Within HSE06 + spin-orbit coupling, holes in the valence band of Be2 Mg1 P2 in P-3m1, trigonal is found to have a maximum S²σ/τ at 300 K of 7.8 ×10¹⁰ W/(m K² s), a maximum S²σ/τ at 600 K of 23 ×10¹⁰ W/(m K² s) and a maximum S²σ/τ at 900 K of 49 ×10¹⁰ W/(m K² s). Within GLLB-SC, fluorine in I-43m, cubic (remark: doubtful: the pseudopotential, basis or grid may have caused an error) is found to have a me* of 0.68 mₑ. cubic TiN(100) on tetragonal Ba4Sb2O(001) was studied in r2SCAN+rVV10 (remark: this method failed a lab check: work of separation), where its ideal work of separation (W_sep) equals 0.58 J m⁻². Within r²SCAN, Ba2 Ca1 Ga3 Sn4 in P-4m2, tetragonal is found to have a Ba 5d contribution to N(EF) in states per eV per Ba atom of 0.38, a Ca 3d contribution to N(EF) in states per eV per Ca atom of 0.36, a Ga 4s contribution to N(EF) in states per eV per Ga atom of 0.18, a Ga 4p contribution to N(EF) in states per eV per Ga atom of 0.34, a Sn 5s contribution to N(EF) in states per eV per Sn atom of 0.093 and a Sn 5p contribution to N(EF) in states per eV per Sn atom of 0.35. C7H8N4S in P21 (at 1 GPa) was studied in evGW@r2SCAN, where its calculated smallest direct gap equals 5.561 eV. Ag4Al in Immm (at 10 GPa) was studied in PET-OMAD-S (machine-learned potential), where its volume equals 15.1 A^3/atom. Au1 Ba6 Pd1 Pt1 in P-31c, trigonal was studied in r²SCAN, where its DOS at the Fermi level equals 0.56 per eV per atom. Within PET-OMat-S (machine-learned potential), Bi1 In1 Sn1 in Fddd, orthorhombic (remark: without LO-TO splitting) is found to have a highest Γ-point phonon frequency of 91 cm^-1. Within r2SCAN+rVV10, the 155Gd Mössbauer spectrum of Ba2 Gd1 In1 Se5 in Cmc2_1, orthorhombic is found to have a δ(Gd) relative to the SmPd3 source of 0.50 mm/s, an eQV_zz(Gd) of 1.50 mm/s, an EFG tensor eigenvalue Vzz for Gd of 3.42 ×10²¹ V/m² and a Gd quadrupolar asymmetry parameter ηQ of 0.76. In experiments on unstrained PdCoO2 (delafossite, R-3m), the highest zone-centre phonon is 730 cm⁻¹ (single crystal). Within PBEsol, delafossite PdCoO2 ((0001) biaxial strain, ε = +2.4%) (remark: without LO-TO splitting) is found to have a highest Γ-point phonon frequency of 680 cm^-1. Within HSE12, the (010) Ba2 O5 Y2 surface in C2/m, monoclinic (4.3 Å thick film) is found to have a surface ionisation energy of 4.67 eV. Within r²SCAN, double perovskite Ca2LaNbO6 is found to have an oxygen 2p occupation number per atom of 5.0 and an occupied O 2p band centre relative to the VBM of -1.66 eV. Within AM05, K2 Se4 Sn1 Zn1 in I-42m, tetragonal is found to have a calculated bandgap of 1.70 eV. Ba2 Se7 Sr1 Th1 in Imm2, orthorhombic was studied in r2SCAN+rVV10, where its a-axis electron effective mass equals 0.14 mₑ and its effective mass of electrons along the crystallographic c axis equals 1.3 mₑ. Ba1 Hf2 O6 Sn1 in Pmm2, orthorhombic was studied in r²SCAN (remark: doubtful), where its mh* (harmonic average over directions) equals 2.094 mₑ. Within r2SCAN+rVV10, P2 S6 Ti1 in R3, rhombohedral is found to have an EFG tensor eigenvalue Vzz for Ti of -2.36 ×10²¹ V/m², a Ti quadrupolar asymmetry parameter ηQ of 0.00, an absolute value of eQV_zz/h at the titanium nucleus of 14.1 MHz and a highest nuclear quadrupole resonance frequency of titanium of 3.02 MHz. Al2 Mn1 Sc1 Si2 in P6_3/mmc, hexagonal (double counting: fixed, bands: r2scan, kelvin: 600) was studied in r2SCAN+DMFT at 600 K with a fixed double counting, where its magnetic-ion PDOS normalized to the total DOS at the poorer DMFT gap edge (0 when the gap is absent or determined by a wide band) equals 0.00 %. Within r²SCAN, Ta2Al3Co3 in C222 (remark: doubtful) is found to have a volume of 13.9 A^3/atom. Within r²SCAN, amorphous Si0.7Zr0.3O2 on Ge (remark: a learned potential made the glass; this method failed its lab check) is found to have an insulator density of 2.932 g/cm³ and an electronic dielectric constant of the gate insulator of 2.623. Al1 Ba2 S5 Y1 in Cmc2_1, orthorhombic was studied in r2SCAN+rVV10, where its energy above the ground-state hull equals 24 meV per atom, its crystal binding energy relative to isolated atoms equals 5.29 eV atom⁻¹ and its ρ equals 3.91 g/cm³. Within r²SCAN, Bi1 Cd1 In2 O6 in R3, rhombohedral is found to have a signed spin polarisation of the current (majority +, minority −) of -48 %, a smallest unscreened plasma frequency for any polarisation direction of 1.35 eV, a maximum plasma frequency over all directions of 1.40 eV, a resistivity–mean free path product of 62.2 10⁻¹⁶ Ω m², a ρ × λ (best axis) of 54.6 10⁻¹⁶ Ω m² and a ρ × λ (worst-case axis) of 66.8 10⁻¹⁶ Ω m². infinite-layer SrCuO2 in P4/mmm was studied in r²SCAN, where its elastic stiffness C11 equals 269 GPa, its elastic stiffness C12 equals 129 GPa, its elastic stiffness C13 equals 47.9 GPa, its elastic stiffness C33 equals 180 GPa, its elastic stiffness C44 equals 55.1 GPa and its elastic stiffness C66 equals 114 GPa. C1 N2 Sc6 in C2/m, monoclinic was studied in r²SCAN, where its intermediate principal plasma energy normalized to the largest equals 0.83, its solar absorptance of a flat surface equals 56 %, its visible light transmittance of a film 10 nm thick equals 50 %, its −ε1/ε2 at 800 nm equals 0.217, its optical reflectance for 800 nm light equals 55 % and its reflectance difference between polarizations at 800 nm equals 18 points. In1 Pd3 in Pm-3m, cubic (+1.6% strain along the [110] axis, no transverse cell relaxation) was studied in PBEsol, where its density of states within about 0.2 eV of the Fermi energy equals 0.839 states/eV per atom, its avg. Fermi velocity vF equals 3.453 10⁵ m/s, its energy difference ΔE with respect to the unstrained lattice equals 3.052 meV per atom and its uniaxial stress (+ tensile, − compressive) equals 3.750 GPa.